As measured, CuH14C6N2Cl2 (P212121, Z = 4, 296 K, diffraction) is found to have a unit cell volume of 965.5 Å³.
LuI3 (BiI3 type, R-3, hexagonal axes, Z = 6, single crystal) was studied experimentally, and its unit cell volume equals 979.5 Å³.
RbC2N3 (Pbcm, 24 atoms per cell, powder X-ray diffraction) was studied experimentally, and its unit cell volume equals 433.4 Å³.
Yb(NH2)2 (tetragonal, I41/amd, Z = 4) was studied experimentally, and its unit cell volume equals 281 Å³.
Pr3RuCl3 (Pnma, 28 atoms per cell, 293 K, diffraction) was studied experimentally, and its unit cell volume equals 721.3 Å³.
As measured, Te2Pt (P-3m1, 3 atoms per cell, diffraction) is found to have a unit cell volume of 73.28 Å³.
FeGe2 (CuAl2 type, I4/mcm, 12 atoms per cell, neutron diffraction) was studied experimentally, and its unit cell volume equals 173 Å³.
As measured, Ni2ScSbO6 (R3, hexagonal axes, Z = 3, powder, 300 K, synchrotron X-ray diffraction) is found to have a unit cell volume of 324.2 Å³.